Computed values

Within HSE06 hybrid DFT, orthorhombic AlRu5W2 in Amm2, #38 is found to have a density of states within about 0.2 eV of the Fermi level of 0.478 states/eV per atom.
Within HSE06 hybrid DFT, SrNi4P6 in C2/c is found to have a calculated band gap of 0.60 eV.
cubic GeAs4Se8 in F-43m, #216 was studied in r2SCAN+rVV10 shifted to the HSE06 gap, where its direct absorption at 589 nm equals 29 per μm and its efficiency of an ideal solar cell 0.5 μm thick by direct absorption equals 15.7 %.
Within r2SCAN meta-GGA, RbTaI6 in R-3m (remark: doubtful: it relaxed to a cell whose proportions differ from the given one's by over 8%) is found to have a hole mass (harmonic mean over directions) of 1.029 m_e.
rhombohedral ZnCdLi2P2 in R3m, #160 was studied in r2SCAN meta-GGA, where its mean Bader charge (Li) equals 0.87 e, its mean Bader charge (Cd) equals 0.48 e, its mean Bader charge (Zn) equals 0.59 e and its mean Bader charge (P) equals -1.41 e.
orthorhombic MgBi2O5 in Pbca, #61 was studied in r2SCAN meta-GGA, where its nearest neighbours (Mg–O) equals 1.99 Å and its nearest neighbours (Bi–O) equals 2.05 Å.
orthorhombic TiTl3F6 in Immm, #71 was studied in r2SCAN+U, where its mean Bader charge (Tl) equals 0.88 e, its mean Bader charge (Ti) equals 2.19 e and its mean Bader charge (F) equals -0.80 e.
triclinic C9H15NO7S in P1, #1 was studied in r2SCAN with spin–orbit coupling, where its r2SCAN gap with the coupling equals 5.76 eV.
orthorhombic Pt2PdCa2 in Immm, #71 was studied in r2SCAN meta-GGA, where its plasma energy equals 3.6 eV, its root mean square Fermi speed equals 0.53 ×10⁶ m/s, its coupling weighted logarithmic mean phonon energy equals 11 meV, its coupling weighted root mean square phonon energy equals 14 meV, its lambda times mean square phonon energy equals 47 meV² and its phonon energy below which half of lambda lies equals 10 meV.
A random substitutional alloy of La0.25Ca0.75VO3 in Pnma, #62 was studied in r2SCAN+U, where its mean sizes of spin moments in atomic spheres (V) equals 0.94 μB.
Within HSE06 hybrid DFT, orthorhombic WB4 in Immm, #71 is found to have a density of states within about 0.4 eV of the Fermi level of 0.069 states/eV per atom.
trigonal ZrSrTeO6 in P-31c, #163 was studied in r2SCAN meta-GGA, where its quadrupole coupling size (O) equals 6.10 MHz and its highest NQR line (O) equals 1.82 MHz.
La2ScRh4P3 in P-4m2 was studied in r2SCAN meta-GGA, where its bulk modulus equals 144 GPa.
Within G₀W₀@r2SCAN, with spin-orbit coupling where it matters, at 300 K, HfSiO4 in I41/amd is found to have a density-of-states mass of the holes by G0W0 of 3.65 mₑ.
Si on Se's site in Mg2SiSe4 in Pnma (site 8d at 0.17 0.52 0.25) was studied in HSE06 hybrid DFT (remark: further charges may be stable), where its transition level above valence band (+4/+2) equals 0.14 eV, its transition level below conduction band (+4/+2) equals 2.93 eV, its transition level above valence band (+2/+1) equals 1.20 eV, its transition level below conduction band (+2/+1) equals 1.87 eV, its transition level above valence band (+1/0) equals 1.38 eV and its transition level below conduction band (+1/0) equals 1.69 eV.
monoclinic IrLa4TeS2 in P2/m, #10 was studied in r2SCAN+rVV10, where its field gradient Vzz (Te) equals 2.51 ×10²¹ V/m² and its field gradient's asymmetry (Te) equals 0.55.
Within r2SCAN meta-GGA, monoclinic Au5Sr12N2 in C2/m, #12 is found to have a formation energy of -0.63 eV/atom.
tetragonal InAgTe2 in P-4m2, #115 was studied in r2SCAN+rVV10, where its vibrational free energy (50 K) equals 16 meV/atom, its vibrational free energy (100 K) equals 7 meV/atom, its vibrational free energy (200 K) equals -26 meV/atom, its vibrational free energy (298 K) equals -71 meV/atom, its vibrational free energy (600 K) equals -252 meV/atom and its vibrational free energy (1000 K) equals -553 meV/atom.
hexagonal NbS2 in P-6m2, #187 was studied in r2SCAN+D3(BJ), where its lattice constant a equals 3.332 Å, its lattice constant c equals 24.09 Å, its density equals 4.502 g/cm³, its mean distance to the nearest neighbour equals 2.472 Å and its mean spacing of the layers equals 6.023 Å. Experimentally, NbS2 (P-6m2) has a = 3.31 Å (film, 1 layer). Experimentally, NbS2 (phase not stated) has a density of 4.4 g/cm³.
Within r2SCAN+rVV10, tetragonal MgAg2SiTe4 in I-4, #82 is found to have a formation energy of -0.31 eV/atom.
Within HSE06 hybrid DFT, D019 Ir3Mo (+1.5% axial strain in the [1-100] direction) is found to have a calculated band gap of 0.00 eV.
ErSI in Pmmn was studied in r2SCAN+rVV10, where its formation energy equals -2.07 eV/atom.
Within r2SCAN meta-GGA, PbFCl-type CaClF is found to have an electron Frohlich coupling of 3.59, an electron polaron binding of 163 meV, an electron polaron mass of 1.5 m_e, a hole Frohlich coupling of 12.8 and a mean longitudinal polar phonon of 43 meV.
Within r2SCAN and HSE06, monoclinic Ca4EuO10B3 in Cm, #8 is found to have an electronic permittivity of 2.95, an ionic permittivity of 7.55, a refractive index of 1.72, a birefringence of 0.027, a reflectance below the gap of 0.070 and an electronic polarisability of 21.2 Å³ per formula unit.